Computed values

Measurements on Br5 Pb2 Rb1 (I4/mcm) find an optical gap of 3.47 eV (polarized optical absorption edge).
Task: estimate the revTPSS result for tetragonal Br5 Pb2 Rb1 (space group I4/mcm).
Answer: theoretical band gap 3.26 eV

Task: estimate the DD-RSH-CAM with spin-orbit coupling result for wolframite-type InVO4.
Answer: theoretical band gap 3.87 eV

Task: estimate the HISS result for MgAl2O4 spinel (space group Fd-3m) (on the r2SCAN structure).
Answer: theoretical band gap 8.37 eV

Task: estimate the HSE result for rhombohedral Br6 Li2 Sn1 (space group R-3).
Answer: theoretical band gap 3.18 eV

As measured, SnS2 (P-3m1) has a band gap of 2.22 eV (CdI2 type, single crystal, 300 K, indirect, allowed transitions, optical absorption).
Task: estimate the r2SCAN+D3(BJ) result for 2H-SnS2.
Answer: theoretical band gap 1.75 eV

Experimentally, Sb2S3 (Pnma) has a band gap of 1.62 eV.
Q: What does r2SCAN+rVV10 give for Sb2S3 (space group P-1)?
A: The theoretical band gap is 1.95 eV.

Q: What does HSE give for tetragonal O4 Pd1 Sm2 (space group I4/mmm) (remark: 4f levels left out)?
A: The theoretical band gap is 0.65 eV.

Q: What does r²SCAN give for tetragonal In4 Ti2 Zr1 (space group I4/mmm)?
A: The theoretical band gap is 0.00 eV.

Q: What does HSE give for orthorhombic Ba11 Sb10 (space group Immm)?
A: The theoretical band gap is 0.05 eV.

Q: What does HSE give for SrSnF6 (space group R-3)?
A: The theoretical band gap is 8.12 eV.

Q: What does HSE give for orthorhombic Cl5 Na1 Rb2 Sr1 (space group Cmc21)?
A: The theoretical band gap is 6.22 eV.

Task: estimate the r²SCAN result for tetragonal Cr1 W1(001) surface (space group P4/nmm) (d_slab = 6.0 Å).
Answer: theoretical band gap 0.00 eV

Q: What does GGA-PBEsol give for rhombohedral In1 O2 P1 (space group R-3m)?
A: The theoretical band gap is 0.00 eV.

Task: estimate the DD-r2SCANH result for SrInAlF6 (space group P312).
Answer: theoretical band gap 6.89 eV

Q: What does HSE give for monoclinic S2 Sb2 Te1 (space group C2/m)?
A: The theoretical band gap is 1.46 eV.

Task: estimate the r2SCAN+rVV10 result for triclinic Au1 Br3 I1 (space group P1).
Answer: theoretical band gap 0.00 eV

Experimentally, unstrained InN (P63mc) has a band gap of 0.7 eV (300 K, direct).
Task: estimate the GGA-PBEsol result for wurtzite InN (space group P63mc) (-4.5% biaxial strain in the (10-10) plane).
Answer: theoretical band gap 0.00 eV

Task: estimate the r²SCAN result for Hg2SiSF6 (space group I-42d) (no spin).
Answer: theoretical band gap 2.56 eV

Q: What does HSE give for tetragonal Ga5 La1 Pd1 (space group P4/mmm)?
A: The theoretical band gap is 0.00 eV.

Q: What does HSE give for Ca4ZnO5 (space group I4) (+5.4% shear strain between [001] and [110])?
A: The theoretical band gap is 4.79 eV.

Q: What does HSE give for rock-salt SrPo?
A: The theoretical band gap is 2.21 eV.

Q: What does HSE give for triclinic Ag1 F6 Ti1 (space group P-1)?
A: The theoretical band gap is 2.95 eV.

Task: estimate the DFT-LDA result for orthorhombic C1 Si5 (space group Imm2) (at 1.5 gigapascals).
Answer: theoretical band gap 0.00 eV

Q: What does DFT-LDA give for orthorhombic Si2 Ta1 Ti1 (space group Pmc21)?
A: The theoretical band gap is 0.00 eV.

Q: What does HSE give for tetragonal Ag3 Ir4 (space group I4/mmm)?
A: The theoretical band gap is 0.00 eV.

Q: What does HSE give for trigonal Li2 N2 U1(11-20) surface (space group P-3m1) (d_slab = 3.4 Å) (remark: doubtful)?
A: The theoretical band gap is 0.32 eV.

Task: estimate the r2SCAN+rVV10 result for orthorhombic Cs2 Mn1 Se4 Zr1 (space group Fddd).
Answer: theoretical band gap 1.67 eV

Task: estimate the HSE result for trigonal NpCm2O6 (space group P-3m1).
Answer: theoretical band gap 1.98 eV

Task: estimate the GW (G0W0@r2SCAN) result for tetragonal Cd1 Na2 O4 Ti1(100) surface (space group I-4) (d_slab = 7.6 Å).
Answer: theoretical band gap 4.55 eV

Task: estimate the HSE result for rhombohedral Pm6 S12 U1 (space group R-3) (remark: 4f levels left out).
Answer: theoretical band gap 2.02 eV

Q: What does r2SCANh give for monoclinic Ca9 O12 Y2 (space group C2/m)?
A: The theoretical band gap is 5.03 eV.

Measurements on unstrained La4 O4 Se3 (Amm2) find a band gap of 1.9 eV (powder, diffuse reflectance).
Q: What does AM05 give for orthorhombic La4 O4 Se3 (space group Amm2) (ε_biax = -0.8% in the (010) plane)?
A: The theoretical band gap is 1.15 eV.